copper metasilicate (CuSiO3) (space group Pmma) by r2SCAN+U → largest local moment 0.74 μ_B, net magnetization 0.00 T, magnetic energy difference ΔE = E_other − EFM (lowest-energy other order) -2 meV per magnetic atom
intermetallic Mg6IrPd5 (space group Cmmm) by r2SCAN → ħω_p (intraband, unscreened) 5.56 eV, minimum Drude plasma frequency over polarization directions 5.27 eV, energy of the lowest-lying plasmon 14.94 eV, plasmonic figure of merit −ε′/ε″ at 633 nm 0.63, solar absorptivity of the opaque material 31 %, visible transmittance T_vis at a film thickness of 10 nm 32 %
cubic zirconia (space group Fm-3m) by HSE06+D3 → maximum phonon frequency at Γ with the non-analytical term correction 698 cm⁻¹, long-wavelength LO phonon frequency ωLO 698 cm⁻¹; vs experimental value: zone-centre LO phonon 680 cm⁻¹ (fluorite)
intermetallic La3Mg2Au3In (space group Amm2) by r2SCAN → interband part of Im ε(ω) at a photon energy of 3 eV 8.1, interband part of Im ε(ω) at a photon energy of 5 eV 6.7
Be1 C1 N2 (space group I-42d), substitutional scandium on the beryllium site, in equilibrium with the host's decomposition products by r2SCAN with HSE06 band edges → defect formation energy at the valence band maximum (q = 0) 3.10 eV, defect formation energy at the valence band maximum (q = -1) 6.61 eV, defect formation energy at the valence band maximum (q = -2) 11.86 eV, defect formation energy at the valence band maximum (q = -3) 17.39 eV
rock-salt InP (space group Fm-3m), -0.75% uniaxial strain along [111] by M06-SX → V/N 20 Å³ per atom; vs experimental value: unstrained InP (F-43m): volume 25.27 Å³/atom (diffraction)
In2 S2 Se2 Zn1 (space group C2) by r2SCAN and r2SCAN+rVV10 → highest infrared-active longitudinal optical mode frequency 333 cm⁻¹
copper manganese fluoride (Cu5MnF12) (space group C2/m) by PBEsol+U → band center of the strongest IR absorption 472 cm⁻¹, integrated IR intensity (strongest peak) 1190 km/mol, total infrared absorption intensity 4177 km/mol, highest infrared-active longitudinal optical mode frequency 569 cm⁻¹
As1 Mg1 P1 Sn1 (space group I2_12_12_1) by r2SCAN → directionally averaged hole effective mass (harmonic mean) 0.268 m₀
rubidium silver bromide (RbAgBr2) (space group P4/nmm), fixed CsAgBr2 cell by r2SCAN+D3(BJ)-ATM → lowest Γ-point phonon frequency excluding acoustic modes (imaginary reported as negative) 23.94 cm⁻¹, mean electronic dielectric constant ε∞ 3.138, static refractive index n(0) averaged over directions 1.771, extraordinary minus ordinary refractive index -0.060
Se6 Sn2 Te1 (space group C2/m), substitutional fluorine on the selenium site, Wyck. 4i, x/a = 0.17, y/b = 0, z/c = 0.09 by HSE06 (remark: further charges may be stable) → charge-state transition level (1+/0) referenced to the VBM 0.59 eV, charge-state transition level (1+/0) under the CBM 0.00 eV
Pnma CaZrO3(001) on F-43m InP(110) by r2SCAN+rVV10 with HSE06 band edges → valence band discontinuity ΔEv (positive if higher in CaZrO3) -3.02 eV, conduction band discontinuity ΔEc (positive if higher in CaZrO3) 1.23 eV